Calculated properties

Within PET-MAD-S 1.6 (machine-learned potential), hexagonal TaB2 is found to have a modulus of rigidity (Hill average) of 200.2 GPa, a Young's modulus (Voigt–Reuss–Hill average) of 474.2 GPa, a c11 of 501.6 GPa, a c12 of 106.1 GPa, a c13 of 158.8 GPa and a c33 of 405.2 GPa. Measurements on it find a shear modulus of 228 GPa (powder) and a Young's modulus of 551 GPa.
Within PBEsol+DMFT at 600 K with a fixed double counting, paramagnetic, VCo5Ni2 (space group Pmmm, #47) (double counting: fixed, kelvin: 600) is found to have a gap in the paramagnetic DMFT spectral function of 0.0 eV, a DFT+DMFT mass enhancement factor of 2.0, a DMFT electronic specific heat coefficient per formula unit of 97.9 mJ/(mol K²), a largest long-lived local moment along one axis in paramagnetic DMFT of 0.8 μ_B and a highest DMFT-calculated instantaneous local moment along the quantization axis of 1.89 μ_B.
TiO2 (space group C2/m, #12) (no spin) was studied in r2SCAN+U+rVV10, where its density ρ equals 4.05 g cm⁻³. Measurements on TiO2 (rutile, P42/mnm) find a density of 4.1 g/cm³ (powder).
SrSn (space group Cmcm, #63) was studied in linear response in PBEsol, where its total EPC strength equals 0.26.
Within DFT-r2SCAN, Heusler YAu2In (space group Fm-3m, #225) is found to have a V/N of 21.0 Å³ per atom. Experiment gives YAu2In (Fm-3m) a volume of 20.58 Å³/atom (diffraction).
Within Boltzmann equation in PET-OMat, on a structure that the potential relaxed and DFT didn't, Li2UO4 (space group C2/m, #12) (temperature: 300) is found to have a mean LTC at 300 K (phonon Boltzmann equation, machine-learned force field) of 10.50 W/(m·K), a κ_L along the highest-κ_L direction (BTE, MLIP, 300 K) of 18.95 W/(m·K), a lattice thermal conductivity along the least conductive direction at 300 K (BTE, machine-learned potential) of 5.15 W/(m·K), a max-to-min anisotropy ratio of the phonon thermal conductivity at 300 K from BTE calculations with a machine-learned force field of 3.68, a directionally averaged lattice thermal conductivity κ_L of the isotopically pure crystal at 300 K from the phonon BTE with an ML potential of 10.54 W/(m·K) and a MLIP-predicted mean relative line width of the phonon modes at 300 K from the Peierls-Boltzmann equation of 2.7 %.
Within DFT-r2SCAN, KBeB3N4 (space group Pmm2, #25) is found to have a density ρ of 1.87 g cm⁻³ and a cohesive energy of the solid of 5.95 eV atom⁻¹.
GaAlN2 (space group R3m, #160) (+1.6% biaxial strain in the (0001) plane, other dimensions held) was studied in DFT-PBEsol, where its electron effective mass m* equals 0.21 m_e.
Within DFT-r2SCAN, β-FeB (space group Pnma) is found to have a density ρ of 6.81 g cm⁻³, an E_compound − E_competing phases of 20 meV/atom and a DOS at the Fermi level of 0.42 per eV per atom. As measured, it has a density of 6.75 g/cm³.
Within DFT-r2SCAN, KVSe2 (space group R-3m, #166) (remark: the magnetic order is undecided) is found to have a highest magnetic moment on any atom of 1.89 μ_B, a net magnetization of 0.24 T and a min(E_non-FM) − E_FM of 0.0 meV per magnetic atom.
SrLu2O4 (space group Cmcm, #63) was studied in DFT-r2SCAN, where its calculated band gap E_g equals 3.46 eV.
Zr5Pb3S (space group P6_3/mcm, #193) was studied in DFT-r2SCAN, where its density ρ equals 9.39 g cm⁻³, its E_compound − E_competing phases equals -59 meV/atom, its cohesive energy of the solid equals 5.20 eV atom⁻¹ and its DOS at the Fermi level equals 0.43 per eV per atom.
BaCl2 (space group Fm-3m, #225) (on the lattice of SrCl2) was studied in GW (G₀W₀@PBE), where its calculated minimum direct band gap equals 7.855 eV.
Within DFT-PBEsol, Na4Br3Cl (space group Pm-3m, #221) is found to have a V/N of 24.9 Å³ per atom.
Within DFT-r2SCAN, GaScIn2N4 (space group R-3m, #166) is found to have a harmonic mean of the directional hole effective masses of 0.467 m_e.
A free-standing 2D crystal of CuI (space group P3m1, #156) (4 layers) was studied in PET-MAD-S 1.6+D3(BJ) (machine-learned potential), where its cleavage energy equals 0.32 J/m^2.
Within DFT-r2SCAN, NaLi2PO4 (space group Cmc2_1, #36) is found to have a density ρ of 2.67 g cm⁻³, an E_compound − E_competing phases of 42 meV/atom and a cohesive energy of the solid of 4.86 eV atom⁻¹. Experimentally, NaLi2PO4 (nalipoite, Pnma) has a density of 2.58 g/cm³ (single crystal).
TiSiC2 (space group P-4m2, #115) was studied in AM05, where its harmonic mean of the directional hole effective masses equals 1.187 m_e.
Within DFT-PBE, K2Ni3As4 (space group Fmmm, #69) is found to have a density ρ of 4.40 g cm⁻³, an E_compound − E_competing phases of 76 meV/atom, a cohesive energy of the solid of 3.41 eV atom⁻¹ and a DOS at the Fermi level of 0.273 per eV per atom.
Within r2SCAN+rVV10, Ag2AuSbTe3 (space group Cc, #9) is found to have an E_f of -0.05 eV atom⁻¹.
Li3Ag2F6 (space group P1, #1) was studied in DFT-r2SCAN, where its calculated band gap E_g equals 0.53 eV.
SrCaFe2O6 (space group Imm2, #44) was studied in r2SCAN+U, where its highest magnetic moment on any atom equals 3.48 μ_B, its net magnetization equals 0.84 T, its magnitude of the spin polarization at the Fermi level equals 100 % and its min(E_non-FM) − E_FM equals 82 meV per magnetic atom.
Within DFT-r2SCAN, Nb4Sn2CH (space group P-3m1) is found to have a total magnetic moment per atom of 0.00 μB per atom.
Within r2SCAN, averaged at 300 K, anatase-type SnO2 is found to have an average hole effective mass of 4.02 m_e.
Ni2SeBr2 (space group P-3m1, #164) was studied in HSE06+D3, where its V/N equals 20.0 Å³ per atom.
Within DFT-r2SCAN, Nb4Au (space group Fmmm, #69) is found to have a density ρ of 10.63 g cm⁻³, a cohesive energy of the solid of 5.91 eV atom⁻¹ and a DOS at the Fermi level of 0.89 per eV per atom.
Within PBE+D3(BJ), a free-standing 2D crystal of Bi2Sb2Se3Te3 (space group C2/m, #12) (1 layer) is found to have a cleavage energy of 0.44 J/m^2.
YZnPS (space group P3m1, #156) (temperature: 300) was studied in DFT-r2SCAN, where its highest principal lattice thermal conductivity (LTC) at 300 K from an r2SCAN phonon BTE calculation equals 8.62 W/(m·K), its isotope-pure κ_ph at T = 300 K, averaged over directions (BTE, r2SCAN) equals 8.36 W/(m·K), its Γ_4ph/Γ_total of heat-carrying phonons at 300 K (r2SCAN, BTE) equals 6 % and its κ-weighted median phonon MFP (r2SCAN, BTE, 300 K) equals 78.2 nm.
Within r2SCAN+U+rVV10, KNi2CrF8 (space group C2/m, #12) (remark: the magnetic order is undecided) is found to have a total magnetic moment per atom of 0.08 μB per atom.
Sn2GeSi (space group P-4m2, #115) was studied in PET-MAD-S 1.6 (machine-learned potential), where its minimum optical phonon frequency ω_min at the Γ point (imaginary modes negative) equals 53.78 cm-1.
Within a constant relaxation time in r2SCAN with spin-orbit coupling, rhombohedral Sb2Te3 (space group R-3m, #166) (temperature: 600, doping: 20) is found to have a S (n-type, 10²⁰ cm⁻³, 600 K, constant τ) of -144 μV/K and a Seebeck coefficient at 600 K and a hole concentration of 10²⁰ cm⁻³ in the constant relaxation time approximation of 161 μV/K.
Within r2SCAN, static, by perturbation theory, RbAlTiO4 (space group Cm) is found to have a powder d_eff in the static limit of 2.98 pm/V and a directional maximum of static d_SHG for like polarizations of 4.17 pm/V.